Calculated properties

formula & symmetry & system & theory & remark & result & experiment \\
\hline
N2S5O4I4 & C2 & - & r2SCAN+D3 & - & V/N 28.5 Å³ per atom & - \\
KSnAs & P6_3mc & - & r2SCAN+rVV10 & - & maximum eigenvalue of the hole effective-mass tensor 1.77 mₑ; VB1–VB2 splitting at the VBM 0.82 eV; minimum energy separation to the next conduction band for states near the CBM 0.57 eV; smallest energy separation to the next band among states near the valence band maximum 0.68 eV; m*_max (electrons and holes, all directions) 1.77 mₑ & - \\
Th3HfO8 & Cmmm & - & DFT (r2SCAN) & - & V/N 13.7 Å³ per atom & - \\
LuGa3 & Pm-3m & - & DFT (r2SCAN) & - & flat-surface absorptance averaged over the solar spectrum 27 %; negative of the ratio of the real to the imaginary part of the permittivity at 633 nm 0.39; reflectance (633 nm) 69 % & - \\
Cs4(N3)3Br & Im-3 & - & DFT-PBEsol & - & density 3.73 g/cc & - \\
SnPO3F & Pnma & - & r2SCAN+rVV10 & - & V/N 15.7 Å³ per atom & SnPO3F (P21/c): volume 14.88 Å³/atom (diffraction) \\
BaZn5P4 & R3m & - & r2SCAN+rVV10 & - & density 4.92 g/cc; decomposition energy ΔEd (compound minus competing phases) 65 meV per atom; cohesive energy of the solid 2.97 eV/atom & - \\
40% GaP-alloyed GaAs:Be (N_Be = 10^18.5 cm⁻³, T_growth = 1000 °C, anion share = 0.25) & - & - & HSE (33% exact exchange) defect energies in mass action & - & base-10 logarithm of the hole concentration per cm³ 18.50; μ − μ_sat -0.563 eV & - \\
ZrCu2GeSi & P4/nmm & - & a learned potential, on a structure that the potential relaxed and DFT didn't & - & volume of the MLFF-optimized structure without DFT optimization 14.70 Å³ per atom; formation energy from a machine-learning potential on its own relaxed structure without DFT relaxation -0.399 eV/atom; ΔE_MLIP vs. competing phases (MLIP-relaxed, not DFT-relaxed) 47 meV per atom & - \\
Zr5MoSb2 & I4/mcm & - & DFT-PBEsol & - & V/N 21.2 Å³ per atom & - \\
ScTa2CoB4 & Immm & - & DFT (r2SCAN) & - & K0 218 GPa & - \\
Fe & Fm-3m & (110)-oriented surface, d_slab = 8.4 Å & PW91 & doubtful & DOS near EF (about ±0.2 eV) 2.096 states/eV per atom & - \\
ordered TlCl0.5Br0.5 & P4/mmm & - & PET-MAD-S 1.6 (machine-learned potential) & - & V/N 30.2 Å³ per atom & - \\
corundum-type Co2O3 & - & - & DFT (r2SCAN) & - & maximum eigenvalue of the hole effective-mass tensor 11.93 mₑ; VB1–VB2 splitting at the VBM 0.22 eV; minimum energy separation to the next conduction band for states near the CBM 0.14 eV; smallest energy separation to the next band among states near the valence band maximum 0.13 eV & - \\
TiCuSiAs & P4/nmm & - & DFT (r2SCAN) & - & magnetic moment 0.00 μB per atom & - \\
BaRhO3 & Pm-3m & - & DFT-PBEsol & - & density 7.54 g/cc; density of states at the Fermi level 0.91 per eV per atom & - \\
rock-salt BaTe & Fm-3m & -1.5% [110] uniaxial strain & DFT-PBEsol & doubtful & average electron effective mass 0.35 mₑ & - \\
paraelectric LiNbO3 & - & - & HSE06@PBE & - & calculated band-gap energy 4.54 eV & LiNbO3 (R3c): band gap 4.19 eV (ultraviolet reflectivity) \\
zinc-blende GaP & - & at 4 GPa & WC & - & average electron effective mass 0.31 mₑ & GaP (zincblende, F-43m) at ambient pressure: electron mass 0.35 m_e \\
CsRb2I3 & P-3m1 & - & r2SCAN+D3(BJ) & - & mixing enthalpy with respect to Pm-3m CsI and Pm-3m RbI 6.264 meV per atom & - \\
NaYCr2O6 & Pmn2_1 & - & PBE+U & - & formation enthalpy -2.51 eV/atom & - \\
Ca2RuAl3 & R-3m & without spin polarization & DFT-PBE & - & V/N 19.8 Å³ per atom & - \\
MnOsAl & P3m1 & - & DFT (r2SCAN) & - & V/N 13.5 Å³ per atom & - \\
CsBrCl3 & I4/mmm & - & r2SCAN+rVV10 & - & density 3.22 g/cc; decomposition energy ΔEd (compound minus competing phases) 56 meV per atom; cohesive energy of the solid 2.30 eV/atom & - \\